First-principles data

* intermetallic La2Mg4FeCu (Amm2): r²SCAN mean atomic volume 24 A^3/atom
* silver lanthanum selenide AgLaSe2 (R-3m): MACE-MPA-0 (machine-learned potential) mean atomic volume 26 A^3/atom
* rubidium lithium tin chloride RbLiSnCl6 (P312): r²SCAN mean atomic volume 30 A^3/atom
* magnesium cadmium telluride Mg2CdTe3 (Cc): HSEsol mean atomic volume 33 A^3/atom
* FeReBr7 (Pc): r2SCAN+U+rVV10 mean atomic volume 30 A^3/atom
* ordered La2Ge0.5Si0.5Se (Imma): r2SCAN+rVV10 mean atomic volume 30 A^3/atom
* K2LiO24P3Ta6 (P1): r²SCAN mean atomic volume 15 A^3/atom
* barium manganese cadmium arsenide Ba3Mn4Cd2As4 (I4/mmm): r²SCAN mean atomic volume 26 A^3/atom
* SnGe3 (R-3m), +3% uniaxial strain along [11-20]: SevenNet-l3i5 (machine-learned potential) mean atomic volume 27 A^3/atom
* SrHgCl6 (P-1): r2SCAN+rVV10 mean atomic volume 28 A^3/atom
* barium magnesium gold silicide Ba2MgAu6Si (R-3m): PET-OMAD-S (machine-learned potential) mean atomic volume 24 A^3/atom
* intermetallic Mg7Zr (Fm-3m): r²SCAN mean atomic volume 23 A^3/atom
* BaBr5SbSr3 (Imm2): GGA-PBEsol mean atomic volume 36 A^3/atom
* MoCu6 (P-1): r²SCAN mean atomic volume 12 A^3/atom
* silver gold chloride AgAuCl4 (C2/c): r2SCAN+rVV10 mean atomic volume 24 A^3/atom [expt.: volume = 24.88 Å³/atom (diffraction)]
* magnesium technetium fluoride MgTcF6 (R-3), at 10 GPa: CHGNet 0.3.0 (machine-learned potential) mean atomic volume 11 A^3/atom